W 4f7/2 core electrons in 2H-WTe2 was studied in HSE06 hybrid DFT, where its core-level binding energy referenced to the VBM equals 31.31 eV.
Within vdW-DF2, Fe3CoPt2 (P2/m) (remark: doubtful: it includes the strain energy of another functional's geometry) is found to have an E_f of 0.00 eV per atom.
Within r²SCAN with spin–orbit coupling, BeZnGe2As4 (I-4) (remark: The undoped crystal's own electrons and holes change the coefficient by 10 μV/K or more up to 10¹⁸ per cm³ at 900 K, and the second set's often at heavier doping and lower temperature too. Those values hang on the gap, and on giving electrons and holes the same relaxation time. r2SCAN usually makes a gap too narrow. HSE06 gives these bands a gap of 1.20 eV) is found to have an undoped thermopower at 600 K with ∇T along a of -169 uV/K, an undoped thermopower at 900 K with ∇T along a of -97 uV/K, a Seebeck coefficient S_c of the undoped material at 600 K of -28 uV/K and a Seebeck coefficient S_c of the undoped material at 900 K of 24 uV/K.
Within r2SCAN meta-GGA, Hg2Zn2OF6 (Fd-3m) is found to have an avg. on-site spring constant k of Hg of 117 N/m, an avg. on-site spring constant k of Zn of 194 N/m, an avg. on-site spring constant k of O of 124 N/m and an avg. on-site spring constant k of F of 101 N/m.
Within r2SCAN meta-GGA, TiCoSi (P2_1/m) is found to have a net spin moment of 0.00 μB/atom.
Y2ScIn2 (P4/mbm) was studied in r2SCAN meta-GGA, where its width of the hyperbolic frequency range equals 0.00 eV and its mean imaginary part of the interband dielectric function from 800 to 2500 nm equals 40.
Hole transport in TlTbS2 (R-3m) was studied in r²SCAN with spin–orbit coupling, where its absolute Seebeck coefficient S(T = 900 K) at doping level N = 1e+18 cm⁻³ equals 523 uV/K, its absolute Seebeck coefficient S(T = 900 K) at doping level N = 1e+19 cm⁻³ equals 327 uV/K and its absolute Seebeck coefficient S(T = 900 K) at doping level N = 1e+20 cm⁻³ equals 152 uV/K.
Sr3RhSn3 (C2/m) was studied in r2SCAN meta-GGA, where its Sr 4d PDOS at E_F (states/eV/Sr atom) equals 0.39, its Rh 4d PDOS at E_F (states/eV/Rh atom) equals 0.65, its Sn 5s PDOS at E_F (states/eV/Sn atom) equals 0.027 and its Sn 5p PDOS at E_F (states/eV/Sn atom) equals 0.47.
Within DD-RSH-CAM, the neutral v_Al defect (next to 2 As and 2 P) in Al2B4PAs5 (Cm) (36-atom simulation cell) (remark: doubtful) is found to have a total magnetic moment per cell of 0.000 μB and a maximum site-projected spin moment of 0.000 μB.
calcite-type InBO3 (R-3c) (gap: HSE06, wavelength: 589, thickness: 500) was studied in an independent-particle absorption spectrum (r²SCAN, shifted to HSE06's gap), where its calculated absorption onset relative to the band gap equals 0.53 eV, its 589 nm refractive index equals 1.81 and its Δn(589 nm) equals 0.082. When it is measured, the refractive index is 1.7756 (at 589.3 nm, along c, minimum-deviation prism).
Within r²SCAN+rVV10, BaYAgTe3 (Cmcm) is found to have an elastic tensor component C44 of 10.1 GPa, an elastic tensor component C55 of 22.9 GPa and an elastic tensor component C66 of 32.6 GPa.
Within DFT (PBEsol), MgLaAu2Zn2 (10-10) (P-3m1) (thickness t = 7.8 Å) is found to have a surface energy γ of 1.19 J/m^2.